DFT results

tetragonal CaMnO$_{3}$ was studied in r2SCAN+U, where its spin polarisation of the current along its most favourable direction equals 0.0 %, its maximum altermagnetic spin splitting equals 0.00 eV, its avg. altermagnetic splitting ΔE$_{avg}$ equals 0.000 eV and its energy of the lowest non-altermagnetic order relative to the lowest altermagnetic order equals -2.0 meV per magnetic atom.

Mo$_{2}$SSe$_{2}$Te (Pm) (uniaxially strained by -3% along [010], zero transverse strain) was studied in GW (G0W0 from PBE), where its theoretical minimum vertical band gap equals 1.330 eV.

Within DFT-PBEsol, ScInN$_{2}$ (P4/mmm) (-3% biaxial strain in (001), no Poisson relaxation) is found to have a theoretical band gap E$_{g}$ of 0.46 eV.

K$_{2}$O$_{2}$ (Cmce) was studied in r2SCAN with independent particles and HSE06's gap, where absorption reaches 1 per μm (remark: by direct transitions alone, 0.25 eV above the indirect gap), where its absorption onset (α = 1 μm⁻¹) equals 4.37 eV.

Within DFT (r2SCAN), HB3O5 (P21) is found to have a theoretical density of 2.93 g/cc, a signed distance to the hull of all other phases (positive above) of 37 meV atom⁻¹ and a cohesive energy E$_{c}$ of 6.17 eV atom⁻¹.

Within hybrid DFT (HSE06), Sb$_{2}$Al$_{2}$P$_{3}$As (P3m1) is found to have a theoretical band gap E$_{g}$ of 0.00 eV.

CaBe$_{2}$P$_{2}$ (P-3m1) was studied in HSEsol, where its theoretical band gap E$_{g}$ equals 1.32 eV.

As measured, ScPt2Sn (Fm-3m) has a volume of 17.28 Å³/atom (diffraction). Within PET-OMat-S (machine-learned potential), ScPt2Sn (Fm-3m) is found to have an average volume per atom of 18.1 Å³ per atom.

Within DFT (r2SCAN), SrCoO2 (Fmmm) is found to have a vertical energy spacing from the valence band edge to the next band below of 0.44 eV, a minimum interband spacing to the next-higher band over near-edge electron states of 0.23 eV and a minimum VB1–VB2 splitting over states near the VBM of 0.30 eV.

RuTi (Pm-3m) (fixed RuAl cell) was studied in PW91, where its Θ$_{D}$ (elastic) equals 525.6 K.

Na$_{2}$SnF$_{6}$ (P4$_{2}$/mnm) was studied in hybrid DFT (HSE06), where its theoretical smallest direct gap equals 7.71 eV.

Within r2SCAN+U, RbVF$_{3}$ (R-3m) is found to have a theoretical density of 4.08 g/cc and a signed distance to the hull of all other phases (positive above) of 48 meV atom⁻¹.